r2SCAN predicts that Ta6Mo5Ga (space group Immm, No. 71) has a permittivity at 633 nm (ε1) of 0.27 and a permittivity at 633 nm (ε2) of 29.

PBEsol predicts that Al2O3 (space group R3m, No. 160) (-1.5% biaxial strain in the (0001) plane) has a lowest optical phonon at the zone centre (negative if imaginary) of 226.1 cm⁻¹, a mean lattice thermal conductivity at 300 K of 20.28 W/(m K), a lattice thermal conductivity across the c axis at 300 K of 20.54 W/(m K), a lattice thermal conductivity along the c axis at 300 K of 19.78 W/(m K) and a mean lattice thermal conductivity at 300 K with a single isotope of each element of 20.30 W/(m K). Experimentally, unstrained Al2O3 (corundum, R-3c) has a thermal conductivity of 0.3 W/(cm K), or 30 W/(m K) (in the basal plane, 298 K) and a thermal conductivity of 38.9 W/(m K) (along c, 298 K). Experimentally, unstrained Al2O3 (phase not stated) has a thermal conductivity of 0.3 W/(cm K) (300 K).

r2SCAN predicts that V4ZnGeC2 (space group P-6m2, No. 187) has an electrons per atom (filled shells, Ge 4p) of 2.9, a band centre from the Fermi level (filled shells, Ge 4p) of -4.08 eV, an electrons per atom (filled shells, C 2p) of 3.3 and a band centre from the Fermi level (filled shells, C 2p) of -4.67 eV.

r2SCAN gives TaWCo4B2 (space group P21/m, No. 11) an energy of formation of -0.3 eV per atom.

MACE-MPA-0 (machine-learned potential) gives Ba3Sc4O9 (space group R-3, No. 148) a shear modulus (Hill average) of 62.25 GPa, a Young's modulus (Hill average) of 159.2 GPa, an elastic constant C11 of 227.6 GPa, an elastic constant C12 of 79.98 GPa, an elastic constant C13 of 50.25 GPa and an elastic constant C33 of 264.8 GPa.

GW (G0W0@HSE06) gives Pd2S3 (space group Pmmn, No. 59) a calculated band gap of 1.1 eV.

PBEsol gives NaBaBi (space group F-43m, No. 216) (remark: doubtful) a static permittivity of 11.

r2SCAN+rVV10 predicts that BiSe2 (space group C2/m, No. 12) has an energy of formation of -0.3 eV per atom.

r2SCAN+rVV10 gives NdUH2Br4 (space group P-6m2, No. 187) an electron density of states mass of 11 m_e, an effective density of conduction states at 300 K of 8.9e+20 per cm³, a distance to the next conduction band of its spin of 0.00 eV, a hole mass of 12 m_e, a hole density of states mass of 8.7 m_e and an effective density of valence states at 300 K of 6.5e+20 per cm³.

r2SCAN gives Mg2HfFeRh4 (space group P4/mmm, No. 123) a resistivity times mean free path along worst axis of 30.1 ×10⁻¹⁶ Ω m² and a spin polarisation of current of 39 %.

r2SCAN predicts that MnGe4S2Se3 (space group R3m, No. 160) (remark: not the ground state; without LO-TO splitting) has a top optical phonon of 259 cm⁻¹.

r2SCAN+U gives Cs2CoTeO6 (space group C2/m, No. 12) a net moment of 0.1 μB per atom.

PBEsol predicts that CaV2O6 (space group C2/m, No. 12) has a density of 3.019 g/cm³, a mean distance to the nearest neighbour of 1.777 Å, a lattice constant b of 3.621 Å, a lattice constant c of 7.172 Å and a mean distance from the Ca site to its 4 nearest neighbours of 2.328 Å. In the lab, it shows a = 10.063, b = 3.674, c = 7.04 Å (powder, synchrotron X-ray diffraction, on the paper's own axes).

vdW-DF-cx gives Rb4Ge2Sb2OS7Br2 (space group P1, No. 1) a calculated least direct gap of 2.10 eV.

r2SCAN gives Sr3Au2Ga4 (space group C2/m, No. 12) an elastic constant (C11) of 79.8 GPa, an elastic constant (C12) of 41.7 GPa, an elastic constant (C13) of 28.9 GPa, an elastic constant (C22) of 100 GPa, an elastic constant (C23) of 41.4 GPa and an elastic constant (C33) of 84.6 GPa.

r2SCAN predicts that Sr3Ag2Mg2P4 (space group P-3m1, No. 164) (+2% biaxial strain in the (10-10) plane, other dimensions held) has a calculated smallest direct gap of 0.772 eV.

r2SCAN shifted to the HSE06 gap predicts that CsKMoO4 (space group P21/m, No. 11) has a refractive index at long wavelengths of 1.69, an electronic permittivity of 2.85, a refractive index at 589 nm of 1.72, a birefringence at long wavelengths of 0.026, a birefringence at 589 nm of 0.028 and a Abbe number of 37.

r2SCAN predicts that HgRuF6 (space group P-1, No. 2) has a mean Bader basin volume (Hg) of 18.4 Å³, a mean Bader basin volume (Ru) of 10.5 Å³ and a mean Bader basin volume (F) of 14.3 Å³.

r2SCAN predicts that CdNpTiO6 (space group P-31c, No. 163) has an effective density of valence states at 300 K of 1.9e+21 per cm³, a distance to the next valence band of its spin of 0.00 eV and a distance to the valence top of the other spin of 0.61 eV.

r2SCAN+rVV10 gives amorphous Si0.78Zr0.22O1.24N0.51 (remark: a learned potential made the glass) a harmonic heat capacity (500 K) of 0.797 J/(g K) and a harmonic heat capacity (600 K) of 0.846 J/(g K).

HSE12s gives the point defect I_{Te} (next to 2 Hf and 1 Zr) in Hf3ZrS5Te3 (space group Pm, No. 6) (1 in 6) (remark: doubtful) a net spin moment of the cell of 0.058 μB and a largest spin moment on one atom of 0.008 μB.

r2SCAN gives Ca3Hg2 (space group P4/mbm, No. 127) a colour CIELAB (L*) of 89, a colour CIELAB (a*) of 1, a colour CIELAB (b*) of 1 and a colour CIELAB (C*) of 1.

HSE06 predicts that Ag2InAsTe4 (space group I-4) has a calculated band gap of 1.0 eV.

HSE06 gives the point defect V_{Se} in In3AsSe6 (space group P-1, No. 2) (site 2i at 0.26 0.95 0.09) (remark: further charges may be stable) a transition level above valence band (+2/0) of 0.98 eV and a transition level below conduction band (+2/0) of 0.43 eV.

r2SCAN predicts that the (20-1) surface of Ba2MgB2S6 (space group C2/m) (ending in S over B, from the bulk band edges) has a surface ionization energy of 5.6 eV.

r2SCAN with HSE06 band edges gives the point defect F_{O} in CaWO4 (space group I41/a, No. 88) (remark: further charges may be stable) a transition level above valence band (+1/0) of 4.14 eV and a transition level below conduction band (+1/0) of 1.55 eV.

PBEsol+SOC gives PtGa (space group P213) a plasma energy of 2.8 eV, a root mean square Fermi speed of 0.46 ×10⁶ m/s, a states of both spins at Fermi level of 0.21 per eV per atom, an electron phonon coupling lambda of 0.22, a transport electron phonon coupling of 0.23 and a phonon energy below which half of the transport coupling lies of 10 meV.

r2SCAN+U predicts that V2O3F3 (space group P1, No. 1) has a bulk over shear modulus of 0.70, a longitudinal sound speed of 5.17 km/s, a transverse sound speed of 3.62 km/s, a mean sound speed of 3.93 km/s, a Debye temperature of 506 K and a minimum lattice thermal conductivity of 1.3 W/(m K).

r2SCAN predicts that Ge and Ru on each other's sites in Ru2Ge3 (space group P-4c2) (charge: 0) has an energy to exchange two nearby atoms of 4.64 eV.

r2SCAN with HSE06 band edges gives MoPt2Si3/3C-SiC (001) (remark: this method failed its lab check) an electron barrier of 0.43 eV and a hole barrier of 1.79 eV.

HSE06 gives Ba2SrAl2Sb4 (space group C2/m, No. 12) a calculated band gap of 0.2 eV.

r2SCAN gives KCuPuS3 (space group Cmcm, No. 63) an elastic constant (C44) of 5.3 GPa, an elastic constant (C55) of 23.9 GPa and an elastic constant (C66) of 16.6 GPa.